DFT results

[a Pourbaix diagram (r²SCAN+U, with tabulated energies of ions and oxides)] Mn2Nb2O9 in C2/m: maximum fraction of atoms other than O and H dissolved or released as gas at pH 0 between 1.23 and 1.8 V = 50 %, maximum Pourbaix decomposition energy at pH 0 from 1.23 to 1.8 V = 0.16 eV/atom